First-principles data

Cs6SrCl8 (R-3) was studied in r²SCAN+rVV10, where its Sr NQCC (absolute value) equals 4.64 MHz and its position of the highest-frequency peak in the strontium NQR spectrum equals 0.774 MHz.
a film of rutile RuO2(100) on cubic CaO(100) was studied in r²SCAN+rVV10 (remark: this method failed a lab check: work of separation), where its ideal work of separation (W_sep) equals 0.555 J m-2.
Within r²SCAN with spin–orbit coupling, hole carriers in Li2IrGa (F-43m) (remark: The undoped crystal's own electrons and holes change the coefficient by 10 μV/K or more up to 10²¹ per cm³ at 300 K, up to 10²¹ at 600 K and up to 10²¹ at 900 K, and the second set's often at heavier doping and lower temperature too. Those values, of which some even have their sign reversed, hang on the overlap, and on giving electrons and holes the same relaxation time. HSE06 gives these bands no gap) is found to have a S (300 K, doping 1e+18 cm⁻³) of -5 μV K⁻¹, a S (300 K, doping 1e+19 cm⁻³) of -5 μV K⁻¹, a S (300 K, doping 1e+20 cm⁻³) of -5 μV K⁻¹ and a S (300 K, doping 1e+21 cm⁻³) of -5 μV K⁻¹.
BaAg2SiSe4 (I-42m) was studied in DFT-HSE06, where its highest zone-centre vibrational wavenumber from HSE06, excluding the LO shift equals 419 cm⁻¹, its integrated molar absorption coefficient of the strongest IR line at the HSE06 level equals 658 km/mol per formula unit, its HSE06 total integrated infrared absorption intensity per unit volume equals 7.55 km/mol per Å³, its HSE06 intensity of the strongest IR band as a share of the total IR intensity equals 41 % and its strongest IR-active phonon frequency from the HSE06 hybrid functional equals 419 cm⁻¹.
HoFeO3 (Pnma) was studied in DFT-HSE06, where its optical dielectric constant equals 4.97, its index of refraction equals 2.23, its optical birefringence equals 0.055, its below-gap reflectance equals 0.145 and its electronic polarizability α_e equals 7.57 Å³ per formula unit. Measurements on it find a size of the birefringence of 0.042 (orthorhombic perovskite, at 633 nm).
Within DFT-r2SCAN, Cr2Pu3N6 (I4/mmm) is found to have a V/N of 12.2 Å3/atom.
LaIr2Si2N (I4/mmm) was studied in DFT-r2SCAN, where its interband imaginary permittivity ε″ at 0.5 eV equals 6.0, its interband imaginary permittivity ε″ at 0.75 eV equals 2.4, its interband imaginary permittivity ε″ at 1 eV equals 2.0, its interband imaginary permittivity ε″ at 1.25 eV equals 3.3, its interband imaginary permittivity ε″ at 1.5 eV equals 4.3 and its interband imaginary permittivity ε″ at 2 eV equals 8.4.
Within vdW-DF2, L12 TiNi3 is found to have a V/N of 12.5 Å3/atom. Experimentally, TiNi3 (P63/mmc) has a volume of 11.67 Å³/atom (diffraction).
ScBr2I (P63/mmc) was studied in M11-L, where its N(E) within ~0.2 eV of E_F equals 1.002 states/eV per atom.
Mg4RhAg3 (P4/mmm) was studied in DFT-r2SCAN, where its interband imaginary permittivity ε″ at 0.5 eV equals 93, its interband imaginary permittivity ε″ at 0.75 eV equals 60, its interband imaginary permittivity ε″ at 1 eV equals 36, its interband imaginary permittivity ε″ at 1.25 eV equals 24, its interband imaginary permittivity ε″ at 1.5 eV equals 17 and its interband imaginary permittivity ε″ at 2 eV equals 11.
Pd3Au2In2 (C2/m) was studied in DFT-r2SCAN, where its density of states at the Fermi level equals 0.36 per eV per atom.
The (0 0 1) face of Ni8InSn2 (Immm) (5.5 Å thin film) was studied in DFT-r2SCAN, where its surface energy equals 1.95 J m-2.
Im-3m Na(110) on Pmc21 InGaN2(110) [wurtzite (10-10)] was studied in r²SCAN+rVV10 (remark: this method failed a lab check: work of separation), where its ideal work of separation (W_sep) equals 1.33 J m-2.
La2NiAg (P4/mmm) was studied in DFT-HSE06, where its calculated energy band gap equals 0.00 eV.
The (114) surface of Mg4TeSe2S (P-4m2) was studied in DFT-r2SCAN, where its surface ionization potential equals 6.00 eV.
Within r²SCAN+rVV10, amorphous Ge22Sb18Se60 (remark: a learned potential made the glass; this method failed its lab check; its conductivities tend to be low) is found to have a κ_AF(300 K) of 0.156 W/m·K and a thermal diffusivity κ/(ρc) at 300 K of 0.119 mm²/s.
Within r²SCAN+rVV10, K2BiGaI6 (R3) is found to have a minimum bismuth–iodine bond distance d_min of 3.07 Å, a minimum gallium–iodine bond distance d_min of 3.11 Å and a minimum potassium–iodine bond distance d_min of 3.50 Å.
Within DFT-r2SCAN, Y3Ru2Tl (P4/mmm) is found to have a heat of formation of -0.41 eV per atom.
Within harmonic phonons (r²SCAN, with PBEsol+U's Born charges), Ca4MnO5 (I4/m) (element: Mn) is found to have a softest unstable phonon frequency calculated with the r2SCAN functional (negative, or 0 if there is none) of -67 cm⁻¹ and a highest lattice vibrational frequency from the r2SCAN meta-GGA of 559 cm⁻¹.
NbMn4P2 (P42/mnm) was studied in DFT-r2SCAN, where its bulk modulus equals 153 GPa.
Within HSE06 with spin–orbit coupling, a GaAs/Al0.375Ga0.625As heterostructure, strained to GaAs (110) is found to have a band offset CBM(Al0.375Ga0.625As) − CBM(GaAs) of 0.295 eV, a band offset VBM(GaAs) − VBM(Al0.375Ga0.625As) of 0.212 eV, a calculated energy gap of GaAs of 1.304 eV and a calculated energy gap of Al0.375Ga0.625As of 1.811 eV.
Hf5Al6C9 (R-3m) was studied in DFT-r2SCAN, where its ρ_calc equals 8.17 g cm⁻³, its E_hull (compound itself excluded from the hull) equals 1 meV atom⁻¹, its cohesion energy equals 6.77 eV per atom and its D(E_F) equals 0.08 per eV per atom.
Within r²SCAN+rVV10 with HSE06 band edges, the hexagonal Pm(0001)/hexagonal BeO(11-20) contact (remark: this method failed a lab check: a barrier's change between two metals on one substrate; 4f levels left out) is found to have a φ_Bn of 4.20 eV and a φ_Bp of 5.39 eV.
N on O's site in SrBiO2Br (Cmcm) was studied in r²SCAN with HSE06 band edges, where its zero-phonon line for electron capture in charge state 0 equals 2.71 eV, its Franck–Condon shift for electron capture at charge 0 equals 0.79 eV, its average vibrational quantum for electron capture by a centre of charge 0 equals 39 meV, its Huang–Rhys factor (lower bound) for electron capture in the 0 charge state equals 20.1 and its photoluminescence peak energy for radiative recombination of a conduction-band electron with the defect in charge state 0 equals 1.93 eV.